DFT results

We ran r2SCAN+rVV10 on AlPoAt (P21/c) and found that its theoretical band gap is 2.11 eV.

We ran PBEsol on K4LiI5 (R-3m) and found that its energy of formation is -1.55 eV/atom.

When an Al-on-Mg substitution neighboring a Na-on-Mg substitution in MgO is calculated with HSE06, the net spin moment (charge 0) is 0 μB.

We ran r2SCAN+rVV10 on C₁₄H₁₆N₂O₈Zn (P-1, #2) and found that its elastic constant (C11) is 43.5 GPa, its elastic constant (C12) is 18.8 GPa, its elastic constant (C13) is 25.4 GPa, its elastic constant (C22) is 23.8 GPa, its elastic constant (C23) is 21.3 GPa and its elastic constant (C33) is 166 GPa.

We ran r2SCAN on Zr₂Nb₂AlGa (P4mm, #99) (1 + 1 superlattice) and found that its theoretical band gap is 0.00 eV.

We ran HSE06 on Ce₂SeS₂ (Immm, #71) and found that its theoretical least direct gap is 2.85 eV.

When YSc2SnN (P4/mmm) is calculated with r2SCAN, the nearest neighbours (Sc–N) is 2.24 Å, the nearest neighbours (Y–N) is 2.38 Å and the nearest neighbours (Y–Sn) is 3.17 Å.

When BaAu2SiTe3Se (P1) (-0.8% uniaxial strain along [100]) is calculated with GW (G0W0@HSE06), the theoretical band gap is 1.60 eV.

We ran HSE06 on HgBi₂F₈ (C2/m, #12) and found that its energy of formation is -2.17 eV/atom.

When YScSi₂ (Amm2, #38) is calculated with r2SCAN, the absorption of a small sphere in water (400 to 700 nm) is 12 μm²/μm³ and the absorption of a small sphere in water (700 to 1350 nm) is 7.4 μm²/μm³.

When DyH3 (P-3c1) is calculated with r2SCAN, the interband ε2 (0.5 eV) is 0.00, the interband ε2 (0.75 eV) is 0.00, the interband ε2 (1 eV) is 0.00, the interband ε2 (1.25 eV) is 0.00, the interband ε2 (1.5 eV) is 0.01 and the interband ε2 (2 eV) is 0.64.

When KSrCu2Sb2 (P-3m1) is calculated with r2SCAN+rVV10, the density is 5.03 g/cm³, the energy above competing phases is 47 meV/atom, the cohesive energy is 3.34 eV/atom and the states at Fermi level is 0.22 per eV per atom.

When CuIn₃P₂Te₂ (P-4m2, #115) is calculated with TASK, the theoretical excess of the least direct gap over the band gap in TASK is 0.00 eV.

We ran r2SCAN on MgScAlS₄ (Imma, #74) and found that its elastic constant (C11) is 146 GPa, its elastic constant (C12) is 44.9 GPa, its elastic constant (C13) is 66.0 GPa, its elastic constant (C22) is 149 GPa, its elastic constant (C23) is 62.5 GPa and its elastic constant (C33) is 125 GPa.

When LiAlSe₂ (I-42d, #122) is calculated with mBJ, the theoretical smallest direct gap is 4.141 eV. In experiments on LiAlSe2 (Pna21), the band gap is 3.6 eV (powder, optical band gap).

We ran r2SCAN on Co₂Ta₉S₆ (P-62m, #189) and found that its largest spin moment within a sphere is 0.96 μB.

We ran r2SCAN on Y₂MnFeGe₂C (Cm, #8) and found that its plasma frequency is 1.86 eV, its rms Fermi velocity is 2.35 ×10⁵ m/s, its resistivity times mean free path is 35.5 ×10⁻¹⁶ Ω m², its lowest plasma frequency is 1.74 eV, its highest plasma frequency is 2.06 eV and its resistivity times mean free path along best axis is 28.5 ×10⁻¹⁶ Ω m².

When TiAu₂ (I4/mmm, #139) is calculated with BEEF-vdW, the energy of formation is -0.37 eV/atom.

We ran r2SCAN with HSE06 band edges on a native Ca interstitial in cotunnite-type CaH₂ and found that its transition level above valence band (+2/+1) is 2.92 eV, its transition level below conduction band (+2/+1) is 1.13 eV, its transition level above valence band (+1/0) is 3.15 eV and its transition level below conduction band (+1/0) is 0.90 eV.

We ran r2SCAN on Bi substituting for Si (next to 1 Co, 7 Sc and 1 Si) in Sc2CoSi2 (C2/m) (8.33% Bi) and found that its density of states within about 0.4 eV of the Fermi level is 0.628 states/eV per atom.

We ran HSE06 on a random solid solution of Si₁₋ₓGeₓ (x = 0.891) (Fd-3m, #227) and found that its theoretical band gap is 0.91 eV.

When Ba₃In₂P₄ (C2/c, #15) is calculated with HSE06 + spin-orbit coupling, the undoped carriers of each sign (900 K) is 1.5e+15 per cm³.

When Ca₂Ir₄Ga₃Sn (P-4m2, #115) is calculated with r2SCAN, the elastic constant (C11) is 166 GPa, the elastic constant (C12) is 85.8 GPa, the elastic constant (C13) is 118 GPa, the elastic constant (C33) is 179 GPa, the elastic constant (C44) is 27.9 GPa and the elastic constant (C66) is 42.6 GPa.

We ran PBEsol on CaAuMg₂Ga (Fmm2, #42) and found that its bulk modulus is 52 GPa.

When Ca₃MgTe₄ (Cmmm, #65) is calculated with r2SCAN+rVV10, the energy above hull is 30 meV/atom, the cohesive energy is 3.98 eV/atom, the density is 4.46 g/cm³ and the formation energy with spin-orbit coupling is -1.663 eV/atom.

When CdIn4Sb4S (R3m) is calculated with r2SCAN, the net moment is 0.00 μB/atom.

When Na₄NiTeO₆ (P-1, #2) (at 300 K) is calculated with r2SCAN+U, the frequency below which heat is carried in 100 nm grains (50%) is 87 cm-1 and the frequency below which heat is carried in 100 nm grains (90%) is 246 cm-1.

When Rb₃GaPb₄ (Pmmn, #59) is calculated with r2SCAN, the electrons per atom (filled shells, Pb 6s) is 1.7, the band centre from the Fermi level (filled shells, Pb 6s) is -8.60 eV, the electrons per atom (filled shells, Pb 6p) is 2.7 and the band centre from the Fermi level (filled shells, Pb 6p) is -2.19 eV.

We ran r2SCAN on Pd₃BiAs (Immm, #71) and found that its mean Bader charge (Pd) is -0.17 e, its mean Bader charge (Bi) is 0.42 e and its mean Bader charge (As) is 0.09 e.

We ran r2SCAN on a Cd-on-Al substitution in Mn₂CoAl (F-43m, #216) (1 in 8) (remark: doubtful: the run may have ended in a false, metastable or unconverged electronic or spin state) and found that its lattice constant a is 5.925 Å, its mean distance from the doped site to its 8 nearest neighbours is 2.645 Å and its change in volume per atom is 0.925 %.

When Tl₂Te (C2/c, #15) is calculated with MACE-MPA-0 (a learned potential that was trained on PBE), at its own relaxed structure and not DFT's, the energy of formation is -0.32 eV/atom. Measurements on it find a formation enthalpy of -92 kJ/mol (298 K).

We ran r2SCAN on CaY₂Al (Immm, #71) and found that its plasma frequency is 2.64 eV, its rms Fermi velocity is 3.89 ×10⁵ m/s, its resistivity times mean free path is 31.6 ×10⁻¹⁶ Ω m², its lowest plasma frequency is 1.65 eV, its highest plasma frequency is 3.54 eV and its resistivity times mean free path along best axis is 21.5 ×10⁻¹⁶ Ω m².